When BaCu2Si2O7 (Pnma, 48 atoms per cell, diffraction) is measured, the unit-cell volume is 625.7 Å³, or 13.04 Å³ per atom.
Researchers measured GdZn3P3 (P63/mmc, Z = 2, single crystal, 295 K, single-crystal X-ray diffraction) and found that its unit-cell volume is 277 Å³, or 19.78 Å³ per atom.
When Cs2PdCl4 (tetragonal, P4/mmm, 7 atoms per cell) is measured, the unit-cell volume is 257.6 Å³, or 36.80 Å³ per atom.
Researchers measured MnCl2 (rhombohedral, R-3m, Z = 3, 298 K, hexagonal axes, X-ray powder diffraction) and found that its unit-cell volume is 205.9 Å³, or 22.88 Å³ per atom.
When RhBiS (pyrite-type derivative, P213, Z = 4, 298 K) is measured, the unit-cell volume is 231.2 Å³, or 19.27 Å³ per atom.
Researchers measured MnFe2O4 (H1_1 (spinel type), Fd-3m, 56 atoms per cell, diffraction) and found that its unit-cell volume is 627.2 Å³, or 11.20 Å³ per atom.
When H3C3N (Pbca, 112 atoms per cell, 293 K, diffraction) is measured, the unit-cell volume is 1162 Å³, or 10.37 Å³ per atom.
Researchers measured SiC (zincblende, F-43m, Z = 4) and found that its unit-cell volume is 83.45 Å³, or 10.43 Å³ per atom.